Compound & Space group & Case & Functional & Remark & Result & experiment \\
\hline
half-Heusler YNiSb(100) surface & - & top layer YSb, then Ni, from the bulk band edges & r²SCAN & - & surface ionization energy 3.39 eV & - \\
PtBi2Se & R-3m & - & r2SCAN+rVV10 & - & states at the Fermi level 0.42 per eV per atom & - \\
Cs1 F5 K2 Pd1 & P4/mbm & electrons as charge carriers & r2SCAN + spin-orbit coupling & The electrons are so heavy that they may hop rather than move in bands, which the calculation assumes & Seebeck coefficient at 600 K (doping 1e+18 per cm³) -810 μV/K; Seebeck coefficient at 600 K (doping 1e+19 per cm³) -611 μV/K; Seebeck coefficient at 600 K (doping 1e+20 per cm³) -412 μV/K; Seebeck coefficient at 600 K (doping 1e+21 per cm³) -207 μV/K & - \\
Ga3 Ni1 Pt2 Zr3 & P-62m & - & r2SCAN-L & - & computed band gap 0.00 eV & - \\
S3 Sb4 Se3 & Pmc2_1 & - & HSE06 & - & computed least direct gap 1.60 eV & S3 Sb4 Se3 (alloy, Pnma): band gap = 1.33 eV (nanostructure, optical absorption) \\
Ba3 Co1 O6 Sc1 & R-3c & T = 600 K & r2SCAN+U & - & cubic forces at classical thermal displacements percent of harmonic 19; four phonon percent of heat carrying phonons scattering 8; tunnelling percent of conductivity 14 & - \\
film of P4_2/mnm Ti2N(210) on P2_1/c Co2Al9(101) & - & - & r2SCAN+rVV10 & - & work of separation 3.76 J/m²; shortest distance across 1.98 Å & - \\
LuAl3C3 & P63/mmc & electrons & r2SCAN + spin-orbit coupling & The undoped crystal's own electrons and holes change the coefficient by 10 μV/K or more up to 10¹⁹ per cm³ at 600 K and up to 10¹⁹ at 900 K, and the second set's often at heavier doping and lower temperature too. Those values hang on the gap, and on giving electrons and holes the same relaxation time. r2SCAN usually makes a gap too narrow. HSE06 gives these bands a gap of 0.70 eV & Seebeck coefficient at 900 K (doping 1e+18 per cm³) -102 μV/K; Seebeck coefficient at 900 K (doping 1e+19 per cm³) -178 μV/K; Seebeck coefficient at 900 K (doping 1e+20 per cm³) -225 μV/K; Seebeck coefficient at 900 K (doping 1e+21 per cm³) -85 μV/K & - \\
Al1 O3 Pb1 & P-31m & - & HSE06 & - & computed band gap 1.22 eV & - \\
Ca2 Mg1 Sr1 & P4mm & - & r²SCAN & - & net moment 0.00 μB/atom & - \\
MgZn2N2 & P-3m1 & Fe on Mg's site, in equilibrium with the phases into which the crystal would decompose & r2SCAN with HSE06 band edges & further charges may be stable & formation energy with Fermi level in mid gap 0.98 eV & - \\
Cd1 Se4 Zn3 & P-43m & - & r²SCAN & - & elastic constant (C11) 81.7 GPa; elastic constant (C12) 51.0 GPa; elastic constant (C44) 34.1 GPa & - \\
Na/InAlP2(001) stack & - & - & r²SCAN & - & interface energy -0.391 J/m² & - \\
Cu1 Mg1 Pt1 Ti1 & F-43m & - & r²SCAN & - & wavelength (dip in reflectance) 440 nm; reflectance (dip in reflectance) 34 % & - \\
Ge1 Pd1 Rh1 & Pnma & - & r²SCAN & - & states at the Fermi level per eV per atom of its element (Rh 4d) 0.65; states at the Fermi level per eV per atom of its element (Pd 4d) 0.28; states at the Fermi level per eV per atom of its element (Ge 4s) 0.046; states at the Fermi level per eV per atom of its element (Ge 4p) 0.32 & - \\
potassium calcium fluorocarbonate (KCa(CO3)F) & P-6m2 & valence-band holes & r2SCAN + spin-orbit coupling & - & Seebeck coefficient at 600 K (doping 1e+18 per cm³) 705 μV/K; Seebeck coefficient at 600 K (doping 1e+19 per cm³) 506 μV/K; Seebeck coefficient at 600 K (doping 1e+20 per cm³) 308 μV/K; Seebeck coefficient at 600 K (doping 1e+21 per cm³) 115 μV/K & - \\
Au1 Pt1 Zn6 & C2/m & - & r²SCAN & - & volume 14.8 Å³/atom & - \\
Al2 Ge1 Hf1 & I4/mmm & - & r²SCAN & - & states at the Fermi level per eV per atom of its element (Hf 5d) 0.65; states at the Fermi level per eV per atom of its element (Al 3p) 0.11; states at the Fermi level per eV per atom of its element (Ge 4s) 0.015; states at the Fermi level per eV per atom of its element (Ge 4p) 0.35 & - \\
Te2 Zr3 & I4/mmm & - & rev-vdW-DF2 & - & volume 25.1 Å³/atom & - \\
Pd4 Si1 & Cmmm & - & r²SCAN & - & permittivity at 633 nm (ε1) -3.1; permittivity at 633 nm (ε2) 16 & - \\
Ga11 La5 Ni6 & Cmmm & - & r²SCAN & - & states at the Fermi level per eV per atom of its element (La 5d) 0.38; states at the Fermi level per eV per atom of its element (La 4f) 0.057; states at the Fermi level per eV per atom of its element (Ni 3d) 0.29; states at the Fermi level per eV per atom of its element (Ga 4s) 0.043; states at the Fermi level per eV per atom of its element (Ga 4p) 0.22 & - \\
Ba1 O4 Rh2 & Pmmn & - & r²SCAN & - & r2SCAN gap without the coupling 1.76 eV & - \\
chalcopyrite CuAlS2 & I-42d & - & r²SCAN & - & shear modulus 38 GPa; Young's modulus 100 GPa & - \\
TiSn9O20 & C2/m & at 300 K & r²SCAN & - & cubic forces at classical thermal displacements percent of harmonic 14; four phonon percent of heat carrying phonons scattering 4 & - \\
A-type Y2O3 & P-3m1 & - & MS1 & - & volume 13.7 Å³/atom & Y2O3 (Ia-3): volume = 14.81 Å³/atom (diffraction) \\
B1 Ce1 Ir3 & Pm-3m & - & PBEsol & - & spin polarisation near the Fermi level 38.54 %; largest spin moment on one atom 0.167 μB & - \\
Cr1 N3 Nb2 & I4/mmm & - & PET-OMat-S (machine-learned potential) & - & shear modulus (Hill average) 110.3 GPa; Young's modulus (Hill average) 291.2 GPa; elastic constant C11 422.8 GPa; elastic constant C12 268.2 GPa; elastic constant C13 145.1 GPa; elastic constant C33 473.2 GPa & - \\
Y8GeP3Te4 & R-3m & - & r2SCAN+rVV10 & - & band centre from the Fermi level (filled shells, P 3p) -3.31 eV; electrons per atom (filled shells, Te 5s) 1.6; band centre from the Fermi level (filled shells, Te 5s) -12.33 eV; electrons per atom (filled shells, Te 5p) 4.6; band centre from the Fermi level (filled shells, Te 5p) -3.95 eV & - \\
Mo2 Ru1 Se4 & P-1 & - & r²SCAN & - & mean Bader basin volume (Ru) 14.7 Å³; mean Bader basin volume (Mo) 13.5 Å³; mean Bader basin volume (Se) 27.6 Å³ & - \\
Cu3(SeO3)2Cl2 & P-1 & - & r2SCAN+U & - & energy above hull 0.0 meV/atom; density 4.19 g/cm³ & - \\
wurtzite MgTe & P63mc & (11-20) surface, ending in MgTe over MgTe & r2SCAN+rVV10 & - & tensile surface stress averaged over directions 0.3 N/m & - \\
Cu3 In1 Mg2 & P6_3/mmc & - & r²SCAN & - & states at the Fermi level 0.26 per eV per atom & - \\